Simulation summary

Crystal; Space group; System; Functional; Remark; Highest phonon wavenumber at q = 0 (without LO–TO splitting) [cm^-1]; measured
Co1 Mo1; Pmma; -; HSEsol; without LO-TO splitting; 272; -
alpha-MgH2; P42/mnm; at 1.5 GPa; PET-OMAD-S (machine-learned potential); without LO-TO splitting; 1532; -
Ge2 Mg1 Ni1 O6; C2/c; -; r2SCAN+U; without LO-TO splitting; 840; -
Hf2 Mo1; Cmcm; +2% uniaxial strain along [010], other dimensions held; r²SCAN; without LO-TO splitting; 188; -
Ti3O3N2; Cm; -; r²SCAN; without LO-TO splitting; 769; -
La2 Rh1 Se1; R-3m; -; PET-OMat-S (machine-learned potential); without LO-TO splitting; 140; -
Ba1 La1 O6 Sr1 W1; P-1; -; r2SCAN+U; without LO-TO splitting; 767; -
LaIrO4; P21/c; -; r²SCAN; "has imaginary modes; without LO-TO splitting"; 689; -
LiF; P63/mmc; -; GGA-PBEsol; without LO-TO splitting; 441; LiF (Fm-3m): highest zone-centre phonon 305.2 cm⁻¹
Heusler alloy TiRu2Ge; -; +1.8% shear strain between [110] and [001]; GGA-PBEsol; without LO-TO splitting; 248; -
Ag4 F7 Zn1; C2/m; -; r²SCAN; "has imaginary modes; without LO-TO splitting"; 614; -
O3-type NaCrS2; R-3m; -; r²SCAN; without LO-TO splitting; 342; -
Ba2LuAsO6; Fm-3m; -; r²SCAN; without LO-TO splitting; 733; -
Be1 Cu2 S3 Se1 Sn1; P1; -; HSE; without LO-TO splitting; 514; -
Au1 Cu2 Li1; P4/mmm; -; HISS; without LO-TO splitting; 384; -
O12 Ti6 W1; R-3; -; GGA-PBEsol; without LO-TO splitting; 615; -
stannite Ag2ZnSnTe4; -; -; r²SCAN; without LO-TO splitting; 187; -
Co1 Ni2 Ru3; Pmmm; -; GGA-PBEsol; without LO-TO splitting; 248; -
Mo1 O6 Sc2; P42/mnm; -; r2SCANh; without LO-TO splitting; 852; -
wolframite-type scandium tantalate; -; -; r²SCAN; without LO-TO splitting; 831; -
Sn2TaSe4Te2; C2/m; -; rVV10; without LO-TO splitting; 192; -
C1 Cl2 Lu2; R-3m; -; r2SCAN+rVV10; without LO-TO splitting; 562; -
o-MAX TiMo2AlC2; -; -; SevenNet-0 (machine-learned potential); without LO-TO splitting; 644; highest zone-centre phonon 704.2 cm⁻¹ (powder, Raman)
La1 Pd1 Sb1; F-43m; -; AM05; without LO-TO splitting; 148; -
Fe1 Ni5; Cmmm; -; MEAM (force field); without LO-TO splitting; 309; -
Ge3 O4 Zn1; Pmm2; -; rVV10; without LO-TO splitting; 522; -
O8 Si1 Sn6; F-43m; -; r²SCAN; "has imaginary modes; without LO-TO splitting"; 832; -
Hf1 Ta5 Ti2; I4/mmm; -; HSE; without LO-TO splitting; 202; -
Mo1 N4 W3; Pm; -; GGA-PBEsol; without LO-TO splitting; 737; -
Bi2 Sn1 Zr6; P-62m; -; GGA-PBEsol; without LO-TO splitting; 252; -
Ni2 O6 Sc1 Ta1; R3; -; r2SCAN+U; without LO-TO splitting; 778; -
WPt2Cu; P4/mmm; +0.75% biaxial strain in the (100) plane; PET-OMAD-S (machine-learned potential); without LO-TO splitting; 203; -